{"compound": "defect stannite HgIn2Te4", "method": "GGA-PBE", "atomic volume [Å³/atom]": 37.2, "observed": "HgIn2Te4 (I-4): volume = 33.81 Å³/atom (diffraction)"}